Ge3SiSn2 in Imm2 by GGA-PBEsol -> formation energy 0.09 eV per atom
KBaNbSe4 in P21/m by r2SCAN+rVV10 -> formation energy -1.50 eV per atom
Ba2Sb6Si in C2/m by r²SCAN -> formation energy -0.58 eV per atom
ordered Mg0.5Cd0.5S in Pmmn by r²SCAN -> formation energy -1.20 eV per atom
AlF2NSeSi in Cc by r2SCAN+rVV10 -> formation energy -2.21 eV per atom
Fe3Pt in Fm-3m by r²SCAN -> formation energy -0.18 eV per atom
RbAgSiH6 in P312 by PBEsol+D3(BJ) -> formation energy 0.09 eV per atom
CaNiSi2O6 in C2/c by r²SCAN -> formation energy -2.79 eV per atom
ilmenite-type magnesium metasilicate by rev-vdW-DF2 -> formation energy -2.94 eV per atom [experimental value: formation enthalpy = -1486.6 kJ/mol (ilmenite, 298 K)]
Ba3O5V in P4/ncc by r²SCAN -> formation energy -2.95 eV per atom
AlGeLa in P63/mmc by GGA-PBEsol -> formation energy -0.72 eV per atom
Ca0.875La0.125VO3 in Pnma, substitutionally disordered alloy by r2SCAN+U -> formation energy -2.99 eV per atom
C17H11NdO11 in P-1 by r2SCAN+rVV10 -> formation energy -0.74 eV per atom
Pb2Rh in I4/mcm by r²SCAN -> formation energy -0.11 eV per atom
In2Mg6Ni in P-62m by r²SCAN -> formation energy -0.13 eV per atom
NpRh3Zn2 in P-3m1 by r²SCAN -> formation energy -0.58 eV per atom
As2MnRhSr in F222 by GGA-PBEsol -> formation energy -0.69 eV per atom
potassium pentasulfide (K2S5) in P212121 by r2SCAN+rVV10 -> formation energy -0.72 eV per atom [experimental value: formation enthalpy = -469 kJ/mol (powder, 298.15 K, National Bureau of Standards selected value from evaluated thermochemical measurements)]
Np2PaS3 in C2/m by r²SCAN -> formation energy -1.96 eV per atom
Ga2HfMgO6 in R3 by SevenNet-0 (machine-learned potential) -> formation energy -2.51 eV per atom
Sr6Cu2Sn7 in C2/m by r²SCAN -> formation energy -0.62 eV per atom
CaCr2O6 in C2/m by r2SCAN+U -> formation energy -2.21 eV per atom
ordered Mg0.5Hg0.5S in I41/amd by MACE-MPA-0 (machine-learned potential) -> formation energy -0.66 eV per atom
Hf4InRh in P4/mmm by HSE -> formation energy -0.48 eV per atom